Sc2SeP in #160 | HSE06 | density of states within about 0.2 eV of the Fermi level 0.415 states/eV per atom | mean Fermi velocity 4.378 10⁵ m/s
Rb2HgAsI6 in #225, (311) slab | r2SCAN+rVV10 | surface energy 0.17 J/m2
IrCu11 in #189 | PBEsol | density of states within about 0.4 eV of the Fermi level 0.428 states/eV per atom
AgMnPuO6 in #163 | HSE06 | calculated least direct gap 1.23 eV
Y2Pt3Cu in #194, (10-10) slab, 9.4 Å film | r2SCAN | mean distance to the nearest neighbour 2.716 Å | distance between the film's outermost nuclei 8.017 Å | shortest distance between two atoms 2.576 Å
SrAg2InGa in #44 | r2SCAN | resistivity rise at 300 K 0.34 % per K | resistivity at 77 K 4.2 μΩ cm | resistivity of 8nm wire along best of three axes at 300 K 31 μΩ cm | current weighted mean free path at 300 K 8.8 nm | Drude lifetime at 300 K 9.3 fs | electronic thermal conductivity by Wiedemann Franz at 300 K 38 W/(m K)
Mg3TeO6 in R3 | r2SCAN | calculated least direct gap 4.04 eV | calculated band gap with spin-orbit coupling 3.94 eV
NaSb in #14, recoil-free γ-ray resonance absorption by antimony-121 | r2SCAN+rVV10 | mean isomer shift against InSb -0.53 mm/s
film of cubic CaO (100) on tetragonal Ba2PbO4 (001) | r2SCAN+rVV10 | work of separation 0.638 J/m² | shortest distance across 2.43 Å | interface dipole 0.548 eV
RhPdPt4 in #70 | r2SCAN | mean field temperature 359 K | Curie Weiss temperature 324 K | magnon bandwidth 665 meV
LiUO3 in #167 | HSE06 | mean electron mass 1.59 m_e
cubic Ni4N, -2.4% biaxial strain in the (001) plane, other dimensions held | PBEsol+DMFT | largest lasting moment of a d shell in the paramagnet 0.765 μB | largest instantaneous moment of a d shell 1.063 μB
La2Cu2O2SeS in #99, n-type conduction | r2SCAN + SOC | highest power factor over relaxation time (300 K) 5.3 ×10¹⁰ W/(m K² s) | highest power factor over relaxation time (600 K) 12 ×10¹⁰ W/(m K² s) | highest power factor over relaxation time (900 K) 24 ×10¹⁰ W/(m K² s)
vacancy-ordered double perovskite Rb2SnCl6 in #225 | HISS | calculated smallest direct gap 4.542 eV; vs lab value: optical gap 4.42 eV (powder, diffuse reflectance)
NbVInC in P-3m1 | r2SCAN | shear modulus 101 GPa | Young's modulus 249 GPa
SrNi2(PO4)2·2H2O in #12, (001) slab, terminated by half a layer of Ni over OH, from the bulk band edges | HSE06 | surface electron affinity 2.16 eV
Mg3CdTeS3 in #160, -1% uniaxial strain along [11-20] | r2SCAN | mean transverse strain 0.339 %
amorphous Ga0.6Ge0.4O1.7 deposited on GaN | r2SCAN with hybrid band edges (remark: a learned potential made the glass) | hole barrier 1.673 eV
Sc2ZrPt9 in #123 | r2SCAN | absorption of a small sphere in water (400 to 700 nm) 6.8 μm²/μm³ | absorption of a small sphere in water (700 to 1350 nm) 3.1 μm²/μm³
Ti2FeGa2 in #141 | r2SCAN + SOC | orbital moments (spins along c, Ti) -0.005 μB
Sc2WSi2 in P4/mbm | r2SCAN | field gradient Vzz (Si) -2.18 ×10²¹ V/m² | field gradient's asymmetry (Si) 0.53
C12H14CaN2O8 in #12 | r2SCAN+rVV10 | layer thickness between outermost nuclei 12.15 Å | layer spacing in the crystal 8.34 Å | shortest contact between layers 1.79 Å
MoO2 in #87 | r2SCAN+U | energy of formation -1.93 eV/atom; vs lab value: MoO2 (monoclinic, P21/c): formation enthalpy -589 kJ/mol
C14H11N3O2 in #2 | r2SCAN+rVV10 | elastic constant (C24) -3.7 GPa | elastic constant (C25) -0.8 GPa | elastic constant (C26) -0.5 GPa | elastic constant (C34) 1.8 GPa | elastic constant (C35) 0.5 GPa | elastic constant (C36) 1.2 GPa